| Compound | Symmetry | Case | Method | Result | experiment |
|---|---|---|---|---|---|
| Mg4B6O13 | I-43m, No. 217 | - | r²SCAN, quasi-harmonic to first order, at constant pressure, with the electrons' part, if any | r2SCAN isobaric heat capacity at room temperature 310 J/(mol K) | - |
| ordered Ta0.5Nb0.5N | Cmc2_1, No. 36 | - | PBEsol | lowest ω_opt(Γ) (< 0 if imaginary) 187.2 cm^-1; isotropically averaged linear thermal expansion coefficient (TEC) at room temperature 4.142 ×10⁻⁶ K⁻¹; Grüneisen coefficient at a temperature of 300 K 1.523; Cp at room temperature 36.82 J/(mol K); 298.15 K entropy 30.96 J/(mol K) | - |
| Sb2Te2S | R-3m, No. 166 | element: Sb | r²SCAN+rVV10, harmonic | upper edge divided by lower edge of the lowest-frequency gap in the r2SCAN phonon spectrum (set to 1 without a gap) 1; r2SCAN zero-point vibrational energy 19.5 meV per atom; vibrational entropy S_vib at 298 K (r2SCAN) 226.0 J/(mol K); mean vibration frequency of antimony atoms with the r²SCAN meta-GGA 93 cm^-1; antimony mean force constant ⟨F⟩ calculated with r2SCAN 78 N/m; RMS displacement of Sb along one axis at 0 K (r2SCAN) 0.044 Å | standard entropy 200.2 J/(mol K) (298 K, EMF of concentration cells) |
| RhPt4 | - | (110) film, about 9 Å thick ({210} on the underlying cubic axes) | PBEsol+DMFT | coefficient of the T-linear term in the electronic heat capacity 24.625 mJ/(mol K²) | - |
| PdAl2 | Fm-3m, No. 225 | - | r²SCAN | vib. entropy (50 K) 6.3 J/(mol K); vib. entropy (100 K) 24.0 J/(mol K); vib. entropy (200 K) 59.4 J/(mol K); vib. entropy (298 K) 85.2 J/(mol K); vib. entropy (600 K) 135.0 J/(mol K); vib. entropy (1000 K) 172.8 J/(mol K) | - |
| La3FeBi | R3m, No. 160 | - | r²SCAN+rVV10 | E_above_hull 134 meV per atom; atomization energy per atom 4.46 eV atom⁻¹; density of states at the Fermi energy 0.79 per eV per atom; bare linear specific-heat coefficient γb 9.30 mJ/(mol K²); calculated density 7.88 g/cm^3; DFT+SOC formation energy -0.407 eV atom⁻¹ | - |
| NbV2In | P4/mmm | - | r²SCAN | E_above_hull 53 meV per atom; atomization energy per atom 4.64 eV atom⁻¹; density of states at the Fermi energy 0.44 per eV per atom; bare linear specific-heat coefficient γb 4.16 mJ/(mol K²); calculated density 7.46 g/cm^3 | - |
| Hf2ZrGa4 | I4/mmm, No. 139 | - | r²SCAN | E_above_hull 108 meV per atom; atomization energy per atom 4.77 eV atom⁻¹; density of states at the Fermi energy 0.49 per eV per atom; bare linear specific-heat coefficient γb 8.05 mJ/(mol K²); calculated density 9.42 g/cm^3; DFT+SOC formation energy -0.513 eV atom⁻¹ | - |
| MnCo4Al5 | R-3m | - | r²SCAN, harmonic | upper edge divided by lower edge of the lowest-frequency gap in the r2SCAN phonon spectrum (set to 1 without a gap) 1.08; r2SCAN zero-point vibrational energy 49.1 meV per atom; vibrational entropy S_vib at 298 K (r2SCAN) 223 J/(mol K) | - |
| MnCuAuGa | F-43m | - | r²SCAN | E_above_hull 77 meV per atom; atomization energy per atom 3.51 eV atom⁻¹; density of states at the Fermi energy 0.33 per eV per atom; bare linear specific-heat coefficient γb 3.16 mJ/(mol K²); calculated density 10.82 g/cm^3; DFT+SOC formation energy -0.176 eV atom⁻¹ | - |
| Ta5VRu4 | P4/mmm, No. 123 | - | r²SCAN | E_above_hull 56 meV per atom; atomization energy per atom 7.32 eV atom⁻¹; density of states at the Fermi energy 0.55 per eV per atom; bare linear specific-heat coefficient γb 12.9 mJ/(mol K²); calculated density 14.38 g/cm^3; DFT+SOC formation energy -0.361 eV atom⁻¹ | - |
| Ta5W4Cu | P4/mmm | - | r²SCAN | E_above_hull 51 meV per atom; atomization energy per atom 7.59 eV atom⁻¹; density of states at the Fermi energy 0.85 per eV per atom; bare linear specific-heat coefficient γb 20.0 mJ/(mol K²); calculated density 17.17 g/cm^3; DFT+SOC formation energy -0.036 eV atom⁻¹ | - |
| CaNi3CuB | P6/mmm | - | r²SCAN | E_above_hull 0.0 meV per atom; atomization energy per atom 4.68 eV atom⁻¹; density of states at the Fermi energy 0.29 per eV per atom; bare linear specific-heat coefficient γb 4.14 mJ/(mol K²); calculated density 6.44 g/cm^3 | - |
| Ti2Ni5Cu | I4/mmm, No. 139 | - | r²SCAN | E_above_hull 95 meV per atom; atomization energy per atom 4.88 eV atom⁻¹; density of states at the Fermi energy 1.20 per eV per atom; bare linear specific-heat coefficient γb 22.56 mJ/(mol K²); calculated density 8.08 g/cm^3 | - |
| Hf2IrAl3 | R-3m, No. 166 | - | r²SCAN | E_above_hull 5 meV per atom; atomization energy per atom 5.89 eV atom⁻¹; density of states at the Fermi energy 0.50 per eV per atom; bare linear specific-heat coefficient γb 7.02 mJ/(mol K²); calculated density 10.51 g/cm^3; DFT+SOC formation energy -0.788 eV atom⁻¹ | - |
| Sr4AsP2 | I-42d | - | r²SCAN+rVV10 | E_above_hull 59 meV per atom; atomization energy per atom 3.82 eV atom⁻¹; density of states at the Fermi energy 0.91 per eV per atom; bare linear specific-heat coefficient γb 14.91 mJ/(mol K²); calculated density 4.05 g/cm^3 | - |
| Sc5RuPd4 | P4/mmm, No. 123 | - | r²SCAN | E_above_hull 4 meV per atom; atomization energy per atom 5.16 eV atom⁻¹; density of states at the Fermi energy 0.49 per eV per atom; bare linear specific-heat coefficient γb 11.6 mJ/(mol K²); calculated density 7.12 g/cm^3 | - |
| Co2NiIr2Al5 | P-1, No. 2 | C2/m ordering | PBEsol+DMFT | coefficient of the T-linear term in the electronic heat capacity 27.96 mJ/(mol K²) | - |
| SrCo3Pd4O12 | Im-3, No. 204 | - | r²SCAN+U | density of states at the Fermi energy 0.35 per eV per atom; bare linear specific-heat coefficient γb 16.8 mJ/(mol K²); calculated density 6.85 g/cm^3 | - |
| AgNi4Zn5 | P4/mmm | - | PBEsol+DMFT | coefficient of the T-linear term in the electronic heat capacity 9.47 mJ/(mol K²) | - |
| Sr2Ca6Pd | Fm-3m | - | r²SCAN | E_above_hull 15 meV per atom; atomization energy per atom 2.42 eV atom⁻¹; density of states at the Fermi energy 0.57 per eV per atom; bare linear specific-heat coefficient γb 12.06 mJ/(mol K²); calculated density 2.30 g/cm^3 | - |
| NaAlSi | P4/nmm, No. 129 | - | r²SCAN | electron–phonon coupling constant λ 0.31; percentage of the electron-phonon coupling constant λ from the three lowest branches 14 %; superconducting Tc 0.00 K; superconducting critical temperature Tc (anisotropic calculation) 0.00 K; phonon-enhanced Sommerfeld coefficient 1.3 mJ/(K² mol of formula units); density of states at the Fermi level for both spins 0.14 per eV per atom | superconducting temperature 6.8 K (from the heat capacity, on a single crystal), Sommerfeld coefficient 2.169 mJ/(mol K²) (from 2.2 to 7 K, from the heat capacity, on a single crystal) |
| La2Pd4InGe3 | P-4m2 | - | r²SCAN | E_above_hull 13 meV per atom; atomization energy per atom 4.69 eV atom⁻¹; density of states at the Fermi energy 0.55 per eV per atom; bare linear specific-heat coefficient γb 12.9 mJ/(mol K²); calculated density 8.52 g/cm^3 | - |
| Sr2AuZn | Amm2, No. 38 | - | r²SCAN | E_above_hull 4 meV per atom; atomization energy per atom 2.64 eV atom⁻¹; density of states at the Fermi energy 0.63 per eV per atom; bare linear specific-heat coefficient γb 5.92 mJ/(mol K²); calculated density 5.99 g/cm^3; DFT+SOC formation energy -0.530 eV atom⁻¹ | - |
| Sr3Ir2Ge4 | C2/m, No. 12 | - | r²SCAN | E_above_hull 76 meV per atom; atomization energy per atom 4.55 eV atom⁻¹; density of states at the Fermi energy 0.42 per eV per atom; bare linear specific-heat coefficient γb 8.91 mJ/(mol K²); calculated density 7.08 g/cm^3; DFT+SOC formation energy -0.638 eV atom⁻¹ | - |
| IrVO5 | C2/c, No. 15 | - | r²SCAN | CV at 50 K 18.2 J/(mol K); CV at 100 K 49.7 J/(mol K); CV at 200 K 98.0 J/(mol K); CV at 298 K 125.3 J/(mol K); CV at 600 K 157.5 J/(mol K); CV at 1000 K 168.0 J/(mol K) | - |
| Mo2O3 | R-3c | - | PBEsol+DMFT | coefficient of the T-linear term in the electronic heat capacity 1.245 mJ/(mol K²) | - |
| CaAg2Te2 | P-3m1, No. 164 | - | r²SCAN+rVV10 | vib. entropy (50 K) 51.0 J/(mol K); vib. entropy (100 K) 112.5 J/(mol K); vib. entropy (200 K) 190.5 J/(mol K); vib. entropy (298 K) 238.5 J/(mol K); vib. entropy (600 K) 324.5 J/(mol K); vib. entropy (1000 K) 388.0 J/(mol K) | - |
| RuRhGa2 | P4/mmm, No. 123 | - | r²SCAN | 298.15 K entropy 127.52 J/(mol K) | - |
| LiCaN | Pnma, No. 62 | - | r²SCAN, harmonic | upper edge divided by lower edge of the lowest-frequency gap in the r2SCAN phonon spectrum (set to 1 without a gap) 1; r2SCAN zero-point vibrational energy 63.1 meV per atom; vibrational entropy S_vib at 298 K (r2SCAN) 54.3 J/(mol K) | - |
| Sr8CoFe7O24 | Pm-3m, No. 221 | - | r²SCAN+U | E_above_hull 11 meV per atom; density of states at the Fermi energy 0.12 per eV per atom; bare linear specific-heat coefficient γb 10.8 mJ/(mol K²); calculated density 5.60 g/cm^3 | - |
| delafossite EuCuO2 | - | - | r²SCAN | CV at 50 K 23.6 J/(mol K); CV at 100 K 46.0 J/(mol K); CV at 200 K 71.6 J/(mol K); CV at 298 K 83.6 J/(mol K); CV at 600 K 94.8 J/(mol K); CV at 1000 K 98.0 J/(mol K) | - |